r2SCAN+rVV10 gives Nb2PdS6 (C2/m) a V/N of 20 Å³ per atom.
PBE gives wurtzite cadmium(II) selenide (P63mc) a V/N of 30 Å³ per atom. In experiments on CdSe (P63mc), the volume is 28.05 Å³/atom (diffraction).
PET-OMAD-S (machine-learned potential) gives MgCdHg2S4 (Pmm2) a V/N of 24 Å³ per atom.
r²SCAN predicts that Ni4Au2CuAgPb8 (C2/m) has a V/N of 21 Å³ per atom.